{"compound": "Pb6O4(BO3)(NO3)", "space_group": "Pmmn", "method": "r2SCAN+rVV10", "number of 6s electrons per lead atom in filled states": 1.7, "occupied Pb 6s band centre relative to the VBM [eV]": -5.71, "number of 6p electrons per lead atom in filled states": 1.1, "occupied Pb 6p band centre relative to the VBM [eV]": -2.60, "number of 2p electrons per boron atom in filled states": 1.1, "occupied B 2p band centre relative to the VBM [eV]": -4.37}
{"compound": "Y2TeO6", "space_group": "P21/c", "system": "at 300 K", "method": "DFT-r2SCAN", "50% thermal conductivity accumulation frequency at 100 nm grain size [cm^-1]": 71, "90% thermal conductivity accumulation frequency at 100 nm grain size [cm^-1]": 245}
{"compound": "CaSc2S4", "space_group": "Pnma", "method": "DFT-r2SCAN", "V_zz at the Ca nucleus [×10²¹ V/m²]": 0.46, "EFG asymmetry parameter η at the Ca site": 0.07, "absolute value of the nuclear quadrupole coupling constant of calcium [MHz]": 0.456, "highest Ca NQR frequency [MHz]": 0.098}
{"compound": "tetragonal CrPd4Au3", "space_group": "I4/mmm, tetragonal", "method": "PBEsol+DMFT", "largest local d moment surviving at long times in the paramagnet [Bohr magnetons]": 4.258, "maximum instantaneous local moment of a d shell [Bohr magnetons]": 4.357}
{"compound": "Mg4La2PtPd", "space_group": "Amm2", "system": "Lu substituting for La (next to 10 Mg and 3 Pd), 1 in 6", "method": "MACE-MPA-0 (machine-learned potential)", "ΔE_sub [eV]": 0.20}
{"compound": "monoclinic Na6H5Cl", "space_group": "C2/m, monoclinic", "method": "DFT-r2SCAN", "hole effective mass at 10° from [10−1] [m0]": 2.1, "hole eff. mass (b direction) [m0]": 2.2, "hole effective mass at 10° from [101] [m0]": 3.1}
{"compound": "monoclinic ordered Ca3Sb1.5P0.5", "space_group": "P2_1/c, monoclinic", "method": "r2SCAN+rVV10", "electron m* (∥ b) [m0]": 0.89, "m_e* at 2° from a [m0]": 0.97, "electron effective mass at 2° from the normal to the ab plane [m0]": 1.1}
{"compound": "Ni(VO)2(PO4)2", "space_group": "P21/c", "system": "(10-1) surface, ending in V over 2 O, from the bulk band edges", "method": "DFT-HSE06", "surface ionisation energy [eV]": 6.99}
{"compound": "crystalline Hf3YN4 on amorphous HfO2 with 2 O/nm² between them", "method": "DFT-r2SCAN", "remark": "a learned potential made the glass; this method failed its lab check", "effective metal work function [eV]": 3.584}
{"compound": "rhombohedral YbOCl", "space_group": "R-3m, rhombohedral", "system": "uniaxial [11-20] strain of -3%, laterally clamped", "method": "HSE06+BSE", "ground-state direct-exciton binding energy [eV]": 0.850, "excitation energy of the lowest-lying bright excitonic state [eV]": 5.872, "refractive index at 589 nm including excitonic effects": 1.997}
{"compound": "monoclinic ordered Ta0.5Nb0.5S2", "space_group": "Pm, monoclinic", "method": "r2SCAN+rVV10", "second-order elastic constant C11 [GPa]": 197, "second-order elastic constant C12 [GPa]": 62.9, "second-order elastic constant C13 [GPa]": 7.8, "second-order elastic constant C22 [GPa]": 203, "second-order elastic constant C23 [GPa]": 7.2, "second-order elastic constant C33 [GPa]": 46.7}
{"compound": "hexagonal YCuSi", "space_group": "P6_3/mmc, hexagonal", "method": "DFT-r2SCAN", "maximum phonon energy [meV]": 45}
{"compound": "triclinic ZnIn2VO6", "space_group": "P1, triclinic", "method": "r2SCAN+U", "V_zz at the Zn nucleus [×10²¹ V/m²]": 6.65, "EFG asymmetry parameter η at the Zn site": 0.03, "absolute value of the nuclear quadrupole coupling constant of zinc [MHz]": 19.6, "highest Zn NQR frequency [MHz]": 5.88, "V_zz at the V nucleus [×10²¹ V/m²]": 6.88, "EFG asymmetry parameter η at the V site": 0.25}
{"compound": "Ba2Zn4InSn3", "space_group": "P-4m2", "method": "DFT-r2SCAN", "number of 5p electrons per indium atom in filled states": 2.7, "occupied In 5p band center relative to the Fermi level [eV]": -2.64, "number of 5s electrons per tin atom in filled states": 1.7, "occupied Sn 5s band center relative to the Fermi level [eV]": -7.39, "number of 5p electrons per tin atom in filled states": 3.8, "occupied Sn 5p band center relative to the Fermi level [eV]": -2.41}
{"compound": "tetragonal RbNiO2(101)", "space_group": "I-42d, tetragonal", "method": "DFT-r2SCAN", "γ_surf [J m⁻²]": 0.58}
{"compound": "tetragonal Ba4Sb2O", "space_group": "I4mm, tetragonal", "expt.": "Ba4Sb2O (I4/mmm): volume 33.55 Å³/atom (diffraction)", "method": "DFT-r2SCAN", "mean atomic volume [Å³ per atom]": 36.7}